Calculated properties

We ran DFT-HSE06 on Ag at the Nb position in melt-quenched amorphous O71.43Nb28.57 (remark: this method missed its lab check; a learned potential made the glass) and found that its site-to-site standard deviation of the vertical transition level (0 → -1) relative to the valence band maximum is 0.16 eV, its site-to-site standard deviation of the vertical transition level (-1 → 0) relative to the valence band maximum is 0.16 eV, its site-to-site standard deviation of the vertical transition level (-1 → -2) relative to the valence band maximum is 0.48 eV, its site-to-site standard deviation of the vertical transition level (-3 → -2) relative to the valence band maximum is 0.10 eV, its site-to-site standard deviation of the vertical transition level (-3 → -4) relative to the valence band maximum is 0.10 eV and its site-to-site standard deviation of the vertical transition level (-4 → -3) relative to the valence band maximum is 0.20 eV.

When tetragonal dilithium tetraborate (I4_1cd) is calculated with rVV10, the volume per atom is 9 Å³/atom. When it is measured, the volume is 8.89 Å³/atom (diffraction).

We ran r2SCAN+D3(BJ)-ATM on Se at the C position in MAX-phase Ti2GaC (1 in 8) and found that its substitution energy E_sub is 2.2 eV.

We ran DFT-r2SCAN on the 119Sn Mössbauer spectrum of PrPdSn (Pnma) and found that its Sn isomer shift relative to CaSnO3 or SnO2 is 1.76 mm/s, its Sn Mössbauer ΔEQ is -0.77 mm/s, its Vzz(Sn) is 9.28 ×10²¹ V/m² and its tin electric field gradient (EFG) asymmetry parameter is 0.09.

When tetragonal TaNbCo2Si2 (P-4m2) is calculated with DFT (LDA), the ΔE_mix vs. F-43m NbCoSi and F-43m TaCoSi is -0.291 meV per atom.

When orthorhombic Li2AcPO (Cmcm) is calculated with DFT-r2SCAN, the mh* along a is 0.25 m_0, the effective hole mass along the crystallographic c axis is 1.1 m_0 and the b-axis hole effective mass is 3.2 m_0.

When hexagonal Y2Pt3Zn (P6_3/mmc) is calculated with DFT-r2SCAN, the ρλ along the worst axis is 23.1 ×10⁻¹⁶ Ω m².

When orthorhombic Hf2ZnAl5 (Pbam) is calculated with DFT-r2SCAN, the Fermi-level density of states g(EF) in the presence of SOC is 0.28 per eV per atom and the cohesive energy Ec including the spin-orbit interaction is 4.36 eV per atom.

When orthorhombic YNi4Rh (Cmmm) is calculated with DFT-r2SCAN, the magnetization M is 0.4 μB/atom.

When C on N's site in Al11O15N (P1) is calculated with r2SCAN with HSE06 band edges, the E(0/−) - E_VBM is 3.29 eV and the E_CBM - E(0/−) is 2.67 eV.

When holes in orthorhombic ScAlSe3 (Ama2) is calculated with HSE06 with spin–orbit coupling, the maximum PF/τ at 300 K is 4.9 ×10¹⁰ W/(m K² s), the maximum PF/τ at 600 K is 10 ×10¹⁰ W/(m K² s) and the maximum PF/τ at 900 K is 16 ×10¹⁰ W/(m K² s).

When Y at the Hf position in hafnium zirconate (P2_1) is calculated with DD-RSH-CAM (remark: further charges may be stable), the E(+/−) - E_VBM is 1.50 eV and the E_CBM - E(+/−) is 5.24 eV.

When orthorhombic SrCaAl4O8 (Imm2) is calculated with DFT-r2SCAN, the εs is 11.

We ran HSE06 with spin–orbit coupling on holes in orthorhombic Hg2GeO4 (Fddd) and found that its maximum PF/τ at 300 K is 21 ×10¹⁰ W/(m K² s), its maximum PF/τ at 600 K is 29 ×10¹⁰ W/(m K² s) and its maximum PF/τ at 900 K is 30 ×10¹⁰ W/(m K² s).

We ran DFT-r2SCAN on orthorhombic VFe2Ni5 (Fmm2) and found that its magnetization M is 0.8 μB/atom.

When orthorhombic YCuGeSe3 (Cmcm) is calculated with r2SCAN shifted to the HSE06 gap, the calculated blueshift of the absorption onset from the bandgap is 0.64 eV, the photon energy hν at the 10 per micron onset of direct absorption is 2.17 eV, the direct-transition absorption coefficient α(589 nm) is 8.7 per μm and the photovoltaic efficiency limit of a 0.5 μm film from direct optical transitions is 17.1 %.